Computed values

RbBiF6 (space group R-3)
functional: DFT-r2SCAN
bulk elastic modulus: 17 GPa

Ru$_3$Ta (space group I4/mmm), lattice parameters set to TaAl$_3$ values
functional: MACE-MPA-0 (machine-learned potential)
bulk elastic modulus: 216 GPa

Pd$_9$CaBa$_2$ (space group R-3m)
functional: DFT-r2SCAN
bulk elastic modulus: 98 GPa

Ag4Zn7Ga (space group P-3m1)
functional: DFT-r2SCAN
bulk elastic modulus: 95 GPa

Pt$_3$B (space group P222$_1$)
functional: DFT-r2SCAN
bulk elastic modulus: 249 GPa

ordered Co$_2$NiAl$_{1.5}$In$_{1.5}$ (space group I4/mmm)
functional: PET-OMat-S (machine-learned potential)
bulk elastic modulus: 141 GPa

α-tungsten monoboride, structure relaxed at the r²SCAN level
functional: RPA
bulk elastic modulus: 359 GPa
measured: bulk modulus = 381 GPa (powder, radial X-ray diffraction in a diamond anvil cell to 36 GPa)

Ga$_5$NiLu$_3$ (space group P-62m)
functional: DFT-r2SCAN
bulk elastic modulus: 99 GPa

CaTiSbP$_3$O$_{12}$ (space group R3c)
functional: DFT-r2SCAN
bulk elastic modulus: 84 GPa

CuPtMn$_2$ (space group I-4m2)
functional: DFT-r2SCAN
bulk elastic modulus: 145 GPa

InZnLa (space group P6$_3$/mmc)
functional: DFT-r2SCAN
bulk elastic modulus: 59 GPa

ordered Hg$_{0.2}$Zn$_{0.8}$S$_{0.4}$Te$_{0.6}$ (space group Cm)
functional: Stillinger-Weber (force field)
bulk elastic modulus: 74 GPa

Cu$_3$RhY$_4$ (space group Pmm2)
functional: DFT-r2SCAN
bulk elastic modulus: 77 GPa

BaCaAg3 (space group Cmcm)
functional: DFT-r2SCAN
bulk elastic modulus: 37 GPa

PdNiIn2 (space group Fm-3m)
functional: PET-OMat-S (machine-learned potential)
bulk elastic modulus: 111 GPa

ZnCuSr$_2$ (space group R3m)
functional: r2SCAN+rVV10
bulk elastic modulus: 23 GPa